DFT results

HSE (25% exact exchange in Si, 33% in Ge) gives silicon–germanium with 10% germanium content, doped with gallium to 10^20.35 atoms/cm³ and tin to 10^20 atoms/cm³ and grown at 900 °C in a hydrogen ambient of 10^0 bar an acceptor binding energy of 0.0472 eV. r²SCAN+rVV10 predicts that Bi4O7 in P212121 has a volume per atom of 15.2 A^3/atom. Experimentally, Bi4O7 (P-1) has a volume of 15.47 Å³/atom (diffraction). r²SCAN+rVV10 gives SrN3Cl in P21/m a static k value of 7.6. r²SCAN gives U2CaN4 in R-3m (remark: the magnetic order is undecided) a maximum local magnetic moment of 0.90 μ_B, a μ0M of 0.24 T, a Fermi-level spin polarization magnitude of 100 % and a lowest energy among non-FM spin configurations, referenced to FM of 2 meV per magnetic atom. GGA-PBEsol gives H-phase AlTi2N an enthalpy of formation of -1.29 eV per atom. GGA-PBE predicts that B2 VRu in Pm-3m (remark: doubtful) has a density of states within about 0.4 eV of the Fermi energy of 1.459 states/eV per atom. r²SCAN gives Al2GaPN2 in Cm a directional harmonic mean hole mass ⟨1/mh*⟩⁻¹ of 0.378 m_e. r²SCAN predicts that Fe3Cu4LaO12 in Im-3 has a maximum local magnetic moment of 2.92 μ_B, a μ0M of 0.42 T, a Fermi-level spin polarization magnitude of 58 % and a lowest energy among non-FM spin configurations, referenced to FM of 25 meV per magnetic atom. DFT-LDA predicts that Cd6SeSTe4 in P3 (+2.4% uniaxial strain along [1-100]) has an E_strain of 2.171 meV atom⁻¹ and an applied uniaxial stress (σ > 0 for tension) of 0.998 GPa. PET-OMAD-S (machine-learned potential) gives ordered Ta0.25Nb0.75C in Pm-3m a shear modulus (VRH average) of 137.8 GPa, an E_VRH of 354.8 GPa, a highest Γ-point phonon frequency of the simulation cell of 590.1 cm^-1, a ΔE_mix vs. Fm-3m TaC and Fm-3m NbC of -3.333 meV atom⁻¹, an isotropic Poisson ratio (VRH) of 0.287 and a longitudinal acoustic velocity (polycrystalline average) of 6.944 km s⁻¹. vdW-DF3-opt2 predicts that Sc2CCl2 in R-3m has a calculated density of 3.23 g/cm^3 and an energy relative to competing phases of -82 meV atom⁻¹. r²SCAN predicts that OsKO2Cl2 in C2221 has a volume per atom of 17.1 A^3/atom. r²SCAN gives chalcopyrite AlCuS2 in I-42d a calculated density of 3.50 g/cm^3, an energy relative to competing phases of -62 meV atom⁻¹ and a cohesive energy of 4.32 eV per atom. As measured, AlCuS2 (I-42d) has a density of 3.47 g/cm³ (chalcopyrite). r²SCAN+U gives Mo3Fe2O8 in R3m a maximum local magnetic moment of 3.43 μ_B, a μ0M of 0.00 T and a lowest energy among non-FM spin configurations, referenced to FM of -13 meV per magnetic atom. As measured, Mo3Fe2O8 (hexagonal polar, P63mc) has an ordered moment of 4.61 μB (for Fe, 1.7 K, neutron powder diffraction). r²SCAN, of the electrons alone, at long wavelengths predicts that AlGaCdTe4 in I-4 has a birefringence of 0.008 and a refractive index of 2.828. r²SCAN gives Cu2AgIr in P4/mmm a product of resistivity and electron mean free path along the c direction of 7.779 10⁻¹⁶ Ω m².